First-principles data

Calculations on La2TiVS6 (space group P21/c) with r²SCAN yield a bulk modulus B of 83 GPa. Experiment gives F2O2U (R-3m) a volume of 16.03 Å³/atom (diffraction). With r²SCAN, we obtain for F2O2U (space group R-3m, No. 166) a V/N of 16.6 Å³/atom. With HSE, we obtain for CdCs2F12Zn3 (space group R-3m, No. 166) a calculated band gap in one spin channel of 7.31 eV. Calculations on FeB-type HfSi with r²SCAN yield a DOS at E_F with SOC of 0.17 per eV per atom and an E_coh (SOC) of 6.20 eV per atom.